Calculated properties

chalcopyrite copper gallium selenide, +1.5% biaxial strain parallel to (110) | DFT (PBEsol) (remark: without LO-TO splitting) | maximum zone-center phonon frequency (no LO-TO splitting): 237 cm⁻¹; vs experiment: unstrained CuGaSe2 (I-42d): highest zone-centre phonon 257 cm⁻¹ (polarised infrared reflectivity)
BaHgO2 (P6322, no. 182) | r2SCAN meta-GGA | average Ba Bader charge: 1.58 e | average Hg Bader charge: 0.78 e | average O Bader charge: -1.18 e
ScZn11Si (C2/m, no. 12) | r2SCAN meta-GGA | resistivity–mean free path product along the worst axis: 20.5 ×10⁻¹⁶ Ω m²
Ca3Si2As4 (P21/c, no. 14) | r2SCAN meta-GGA | elastic constant C11: 98.0 GPa | elastic constant C12: 25.6 GPa | elastic constant C13: 34.9 GPa | elastic constant C22: 99.7 GPa | elastic constant C23: 33.9 GPa | elastic constant C33: 105 GPa